When Ga₁₆Bi₈TeS₃₁ (space group P1) is calculated with an optimally tuned hybrid with spin-orbit coupling, the calculated band gap is 2.52 eV.

We ran DFT-HSE06 on Sc₅AsTe₅ (space group C2/m) and found that its calculated band gap is 0.00 eV.

When HgHI (space group C2) is calculated with DFT-HSE06, the calculated band gap is 2.74 eV.

We ran DFT (LDA) on RuWO4 (space group P-421m) (2 + 2 superlattice) (remark: doubtful: the gap is so narrow that the bands may be crossed or inverted) and found that its calculated band gap is 0.13 eV.

When BaPd2Bi2 (space group P21/m) is calculated with DFT-HSE06, the calculated band gap is 0.00 eV.

When B20 FeGe (space group P2₁3) is calculated with DFT-r2SCAN, the calculated band gap is 0.00 eV. Experimentally, it has a band gap of 0 eV (a metal, no gap).

We ran DFT-HSE06 on AuCuPt₄Co₂ (space group P4mm) and found that its calculated band gap is 0.00 eV.

We ran DFT-HSE06 on PaYNa₂S₄ (space group P2/m) and found that its calculated band gap is 0.00 eV.